| formula | symmetry | case | functional | remark | result | experiment |
|---|---|---|---|---|---|---|
| lead monoxide (PbO) | P4/nmm | - | DFT-HSE06 | - | calculated layer band gap 3.64 eV | - |
| ramsdellite TiO2 | Pnma | Ca substituting for Ti, 25% Ca | DFT-HSE06 | doubtful | calculated widest gap near the Fermi level 1.873 eV | undoped TiO2 (I41/amd): band gap = 3.4 eV |
| Mg6Cd3In | P21/m | - | DFT-r2SCAN | - | volume 21.6 Å³ per atom | - |
| Ba5Ti2N6 | P-1 | electrons | HSE06 + SOC | - | Seebeck coefficient at 600 K (doping 1e+18 per cm³) -598 μV/K; Seebeck coefficient at 600 K (doping 1e+19 per cm³) -401 μV/K; Seebeck coefficient at 600 K (doping 1e+20 per cm³) -210 μV/K; Seebeck coefficient at 600 K (doping 1e+21 per cm³) -69 μV/K | - |
| Cu2In2Te3S | C2 | - | r²SCAN+rVV10 with HSE06 band edges | - | p type limit above valence band -0.28 eV; n type limit below conduction band 0.22 eV | - |
| Pd4SnSb3 | Imm2 | - | DFT-r2SCAN | - | elastic constant (C11) 153 GPa; elastic constant (C12) 86.6 GPa; elastic constant (C13) 110 GPa; elastic constant (C22) 176 GPa; elastic constant (C23) 86.8 GPa; elastic constant (C33) 153 GPa | - |
| YSc2HfAs4 | P2/m | - | DFT-r2SCAN | - | colour CIELAB (L*) 69; colour CIELAB (a*) -2; colour CIELAB (b*) -2; colour CIELAB (C*) 3 | - |
| C32H18F4 | P-1 | - | r²SCAN + SOC | - | valence spin splitting 0.00 meV; valence spin splitting coefficient α 0.00 eV Å; conduction spin splitting 0.00 meV; conduction spin splitting coefficient α 0.00 eV Å | - |
| C9H9N3O6RbS2V | P-1 | - | r²SCAN + SOC | - | r2SCAN gap with the coupling 1.96 eV | - |
| MgGe2 | R-3m | - | vdW-DF2 | - | volume 24.2 Å³ per atom | - |
| SrAu2Ga3 | C2/m | - | DFT-r2SCAN | - | states at the Fermi level per eV per atom of its element (Sr 4d) 0.42; states at the Fermi level per eV per atom of its element (Au 5d) 0.089; states at the Fermi level per eV per atom of its element (Ga 4s) 0.057; states at the Fermi level per eV per atom of its element (Ga 4p) 0.42 | - |
| Y2RuB6 | Pbam | - | DFT-r2SCAN | - | volume 10.7 Å³ per atom | - |